First-principles data

- CdScInO4 (space group No. 160): HSE06+D3(BJ) theoretical band gap 2.57 eV
- AuIn2 (space group Fm-3m): PBE+D3(BJ) theoretical band gap 0.00 eV [lab value: band gap 0 eV (a metal, no gap)]
- Li14N5 (space group C2): DFT-r2SCAN theoretical band gap 0.00 eV
- LiBGeSe4 (space group I-4): HSE06@PBE theoretical band gap 2.57 eV
- Co3NiAl4 (space group Im-3m): DFT (LDA) theoretical band gap 0.00 eV
- LiReN2 (space group No. 194): DFT-r2SCAN theoretical band gap 0.36 eV
- famatinite-type InGa3P4 (space group I-42m): HSE06@PBE theoretical band gap 2.20 eV
- Y3In2N5 (space group No. 166), (11-20) surface, 6.9 Å film: DFT-PBE theoretical band gap 0.52 eV
- CsRb2NaW2O8 (space group No. 164): DFT-HSE06 theoretical band gap 6.50 eV
- Zn7(ClO4)(NO3)13 (space group P3): r²SCAN+rVV10 theoretical band gap 2.89 eV
- CsHf3ZrN5 (space group No. 186): r²SCAN+rVV10 theoretical band gap 0.00 eV
- NbOCl2 (niobium oxide dichloride) (space group No. 5): DFT-HSE06 theoretical band gap 1.87 eV